Simulation summary

formula	space group	theory	remark	result	measured
ZnCuYAs2	P3m1, No. 156	HSE06	-	theoretical smallest direct band-gap energy E_g,dir 1.21 eV; theoretical band gap with SOC 0.46 eV; mass density 6.19 g/cm³; energy above the convex hull of competing phases -27 meV per atom	-
rutile germanium dioxide	-	HSE06	-	theoretical smallest direct band-gap energy E_g,dir 3.65 eV; theoretical band gap with SOC 3.65 eV	band gap = 4.68 eV (rutile, 10 K, optical absorption), band gap = 4.68 eV (rutile)
C12H9BrN4O	P-1	HSE06	-	theoretical smallest direct band-gap energy E_g,dir 3.15 eV; theoretical band gap with SOC 3.10 eV	-
Cu2CsAtCl2	P21/m, No. 11	HSE06	-	theoretical smallest direct band-gap energy E_g,dir 3.03 eV; theoretical band gap with SOC 2.65 eV; theoretical direct gap E_g,dir with spin-orbit coupling included 2.65 eV	-
CoLi3O3	P-1, No. 2	HSE06	-	theoretical smallest direct band-gap energy E_g,dir 3.41 eV	-
YGdCs2O4	P-3m1, No. 164	HSE06	-	theoretical smallest direct band-gap energy E_g,dir 4.34 eV	-
TiCrGaO6	P42nm, No. 102	HSE06	-	theoretical smallest direct band-gap energy E_g,dir 1.17 eV	-
Cs4Re6C4N4S9	P-1, No. 2	HSE06	-	theoretical smallest direct band-gap energy E_g,dir 2.27 eV; theoretical band gap with SOC 2.10 eV; theoretical direct gap E_g,dir with spin-orbit coupling included 2.17 eV	-
MgNb2O4	Pnnm	HSE06	-	theoretical smallest direct band-gap energy E_g,dir 2.26 eV	-
YSb3S6	P21/m, No. 11	r2SCAN+rVV10	-	theoretical smallest direct band-gap energy E_g,dir 1.23 eV	-
CrBeLuO4	Pnma, No. 62	HSE06	-	theoretical smallest direct band-gap energy E_g,dir 4.94 eV; theoretical band gap with SOC 4.76 eV	-
FeSm2N3	Immm, No. 71	HSE06	4f levels left out	theoretical smallest direct band-gap energy E_g,dir 1.18 eV	-
GaInCa2Se5	Cmc21, No. 36	HSE06	-	theoretical smallest direct band-gap energy E_g,dir 2.13 eV; theoretical band gap with SOC 1.95 eV	-
V2MnRaK2O8	P-3m1, No. 164	HSE06	-	theoretical smallest direct band-gap energy E_g,dir 4.22 eV; theoretical band gap with SOC 4.03 eV	-
MoCoSeO6	P21212, No. 18	HSE06	-	theoretical smallest direct band-gap energy E_g,dir 4.03 eV	-
K2MnCl4·2H2O	I-42m, No. 121	HSE06	-	theoretical smallest direct band-gap energy E_g,dir 5.05 eV	-
La5Si3N9	Cmce	HSE06	-	theoretical smallest direct band-gap energy E_g,dir 2.92 eV; theoretical band gap with SOC 2.92 eV	-
GaNaH3	P21/c, No. 14	HSE06	-	theoretical smallest direct band-gap energy E_g,dir 4.27 eV	-
orthorhombic SiAs2	Pbam	HSE06	-	theoretical smallest direct band-gap energy E_g,dir 1.60 eV	-
W3TeSe5	P-62m, No. 189	HSE06	-	theoretical smallest direct band-gap energy E_g,dir 1.47 eV; theoretical band gap with SOC 1.20 eV	-
calcium plumbate	Pbam, No. 55	HSE06	-	theoretical smallest direct band-gap energy E_g,dir 3.02 eV	-
FeRbCs2Br5F	Cm, No. 8	r2SCAN+U	-	theoretical smallest direct band-gap energy E_g,dir 1.83 eV	-
CrIn3F6	P4/mnc, No. 128	HSE06	-	theoretical smallest direct band-gap energy E_g,dir 3.25 eV	-
Ta7Cu3O19	P63/m, No. 176	HSE06	-	theoretical smallest direct band-gap energy E_g,dir 2.63 eV; theoretical band gap with SOC 2.43 eV; theoretical direct gap E_g,dir with spin-orbit coupling included 2.60 eV	-
H6Si2C2O3	P321, No. 150	HSE06	-	theoretical smallest direct band-gap energy E_g,dir 6.70 eV	-
Ir2Ba7O13	P1, No. 1	HSE06	-	theoretical smallest direct band-gap energy E_g,dir 1.94 eV	-
CuLiCsBr4	P-1, No. 2	r2SCAN+rVV10	-	theoretical smallest direct band-gap energy E_g,dir 0.80 eV	-
Ba2MnHfTe5	Cmc21	HSE06	-	theoretical smallest direct band-gap energy E_g,dir 0.90 eV	-
wurtzite aluminum antimonide	P63mc, No. 186	HSE06+D3	-	theoretical smallest direct band-gap energy E_g,dir 1.71 eV; mass density 4.39 g/cm³	AlSb (F-43m): smallest direct gap = 2.27 eV (300 K); AlSb (cubic, F-43m): density = 4.26 g/cm³ (298 K)
Sc3MnK3Se8	R-3m, No. 166	HSE06	-	theoretical smallest direct band-gap energy E_g,dir 0.60 eV	-
Zn4P6N12Te	I-43m	HSE06	-	theoretical smallest direct band-gap energy E_g,dir 5.87 eV; theoretical band gap with SOC 5.64 eV; theoretical direct gap E_g,dir with spin-orbit coupling included 5.72 eV	-
PaCs2I4Br2	C2/m, No. 12	HSE06	-	theoretical smallest direct band-gap energy E_g,dir 3.26 eV	-